Calculated properties

HSE06 + spin-orbit coupling predicts that electrons as charge carriers in RuPSe (P21/c, No. 14) has a (PF/τ)_max (300 K) of 7.2 ×10¹⁰ W/(m K² s), a (PF/τ)_max (600 K) of 20 ×10¹⁰ W/(m K² s) and a (PF/τ)_max (900 K) of 39 ×10¹⁰ W/(m K² s). HSE06 gives Ca at the Ti position in 211 MAX phase AlTi2C (1 out of 16) a DOS within ~0.4 eV of E_F of 0.310 states/eV per atom. r²SCAN predicts that Fe3CoPt2 (P4/mmm) has a transverse wave speed c_T in a polycrystalline solid of 2.704 km s⁻¹ and an elastic Debye temperature θ_D of 381.4 K. r2SCAN + spin-orbit coupling predicts that electrons as charge carriers in CdCu2GeTe2S2 (C2, No. 5) (remark: The undoped crystal's own electrons and holes change the coefficient by 10 μV/K or more up to 10¹⁸ per cm³ at 600 K and up to 10¹⁹ at 900 K, and the second set's often at heavier doping and lower temperature too. Those values hang on the gap, and on giving electrons and holes the same relaxation time. r2SCAN usually makes a gap too narrow. HSE06 gives these bands a gap of 0.97 eV) has a maximum S²σ/τ at 300 K for abs(S) ≥ 100 μV/K of 1.1 ×10¹⁰ W/(m K² s) and a maximum S²σ/τ at 600 K for abs(S) ≥ 100 μV/K of 13 ×10¹⁰ W/(m K² s). r2SCAN+rVV10 gives Sc3BrCl7 (Cm, No. 8) a magnetic polarization J of 0.042 T and a spin polarisation at the Fermi level of 100 %. r²SCAN gives the (011) surface of BaNiO3 (Pnma) (no spin) a γ_surf of 0.69 J/m^2. r²SCAN gives a neutral O vacancy in Sr2Ge3O8 (C2/m) (site 8j at 0.09 0.22 0.88, O-rich) (remark: Another defect let the crystal relax to a form that is 3 meV per atom lower, so the crystal is unstable at 0 K) an unrelaxed formation energy E_f of 5.22 eV and a ΔM_net of 0.0 μ_B. PBEsol predicts that the barium niobium oxide BaNb2O6 (Pbam, No. 55) has a B_0 of 126 GPa. r²SCAN gives intermetallic HfPt6Zn5 (Cmmm, No. 65) an unscreened intraband plasma energy of 5.28 eV, a smallest eigenvalue of the unscreened plasma frequency tensor of 3.36 eV, an energy of the lowest-lying plasmon of 14.51 eV, a solar energy absorption of an opaque layer of 40 %, a T_lum (film thickness 10 nm) of 23 % and a width of the hyperbolic region of 0.00 eV. r2SCAN+U predicts that the potassium samarium neptunium oxide K4SmNp3O12 (P-1, No. 2) has a V/N of 15.9 Å^3/atom. r2SCAN+U predicts that the silver nickel fluoride Ag6NiF12 (R-3, No. 148) has a magnetic moment of 0.11 μ_B/atom. r2SCAN+rVV10 predicts that TaTlSBr4 (C2, No. 5) has a hole effective mass along the b axis of 1.4 m₀, a hole effective mass m_h* at 13° from [100] of 2.0 m₀ and a hole mass 13° off the ab-plane normal of 3.8 m₀. r2SCAN + spin-orbit coupling gives electrons as charge carriers in lithium neodymium germanide LiNdGe (P-62m, No. 189) (remark: The undoped crystal's own electrons and holes change the coefficient by 10 μV/K or more up to 10¹⁹ per cm³ at 300 K, up to 10²⁰ at 600 K and up to 10²⁰ at 900 K, and the second set's often at heavier doping and lower temperature too. Those values hang on the overlap, and on giving electrons and holes the same relaxation time. r2SCAN can close a real gap. In the DFT code and without spin-orbit coupling, HSE06 gives these bands no gap) a 600 K Seebeck coefficient when doped to 1e+18 carriers per cubic centimeter of -44 uV/K, a 600 K Seebeck coefficient when doped to 1e+19 carriers per cubic centimeter of -51 uV/K, a 600 K Seebeck coefficient when doped to 1e+20 carriers per cubic centimeter of -79 uV/K and a 600 K Seebeck coefficient when doped to 1e+21 carriers per cubic centimeter of -24 uV/K. r2SCAN with HSE06 band edges predicts that Ti at the Si position in HP2-SiS2 (reduced coordinates (0.37, 0.13, 0.0), position 4e) has a FWHM at 300 K of the luminescence from hole capture by a centre of charge -1 of 0.37 eV. r²SCAN predicts that the yttrium cobalt indium germanide Y4Co2InGe4 (C2/m, No. 12) has a formation energy per atom of -0.77 eV per atom. r²SCAN gives the lanthanum nickel gold nitride La6NiAu2N (P21/c, No. 14) a formation energy per atom of -0.70 eV per atom. HSE06 + spin-orbit coupling predicts that the junction between InxGa1−xAs (x = 0.9375) and AlAs grown on In0.49Ga0.51As(001) has a conduction band offset (AlAs relative to In0.9375Ga0.0625As) of 0.785 eV, a valence band offset (In0.9375Ga0.0625As relative to AlAs) of 0.539 eV, a theoretical band gap E_g of In0.9375Ga0.0625As of 0.348 eV and a theoretical band gap E_g of AlAs of 1.67 eV. r2SCAN+D3(BJ) predicts that the hafnium platinum sulfide HfPt3S8 (P-3m1, No. 164) has a formation energy per atom of -0.86 eV per atom. r2SCAN+rVV10 gives C16H15BrN2OS2 (P-1) a formation energy per atom of -0.02 eV per atom. r²SCAN predicts that Ru2NbAl (P4/mmm) has a V/N of 14.5 Å^3/atom. In experiments on Ru2NbAl (Fm-3m), the volume is 14.43 Å³/atom (diffraction). r²SCAN gives the scandium rhodium telluride Sc6RhTe2 (P-62m, No. 189) a plasma frequency ω_p of 1.99 eV, a Fermi velocity v_F (rms) of 1.96 ×10⁵ m/s, a λ × ρ_0 of 26.6 ×10⁻¹⁶ Ω m², a lowest free-carrier plasma energy of 1.46 eV, a maximum plasma energy ħω_p of 2.76 eV and a ρλ along the most favorable axis of 14.5 ×10⁻¹⁶ Ω m². HSE06 gives Ca2CdSeO6 (R3) (on the lattice of Ca2CdTeO6) a theoretical energy band gap of 2.72 eV. r²SCAN gives FeCoNiPt (Pmmm) a 5d-projected electron count per Pt site in the occupied bands of 9.0 and an occupied Pt 5d band centre relative to E_F of -4.00 eV. r²SCAN predicts that intermetallic LaScMgSn2 (I-4m2, No. 119) has a reflection dip wavelength λ_dip of 450 nm and a reflectivity at the dip wavelength of 39 %.